Computed values

Within r2SCAN meta-GGA, a dilute Al dopant in Sr2AuN (Cmcm) (remark: it replaces Sr; with a chemical potential of -0.72 eV for the replaced atom) is found to have a solution energy E_sol (elemental solute reference) of -2.06 eV. weberite-type Ag2NiInF7 was studied in r2SCAN+U, where its B/G equals 3.52, its compressional wave velocity equals 4.35 km/s, its S-wave velocity VS equals 1.97 km/s, its mean sound velocity vm equals 2.23 km/s, its Debye temperature equals 274 K and its minimum lattice thermal conductivity κ_min equals 0.79 W m-1 K-1. Ta6W3Mo (P2_1/m) was studied in r2SCAN meta-GGA, where its bulk modulus B0 equals 241 GPa. Measurements on YGa2 (P6/mmm) find a formation enthalpy of -204.3 kJ/mol (powder, high-temperature direct synthesis calorimetry). YGa2 (I4_1/amd) was studied in DFT-LDA, where its formation enthalpy equals -0.75 eV per atom.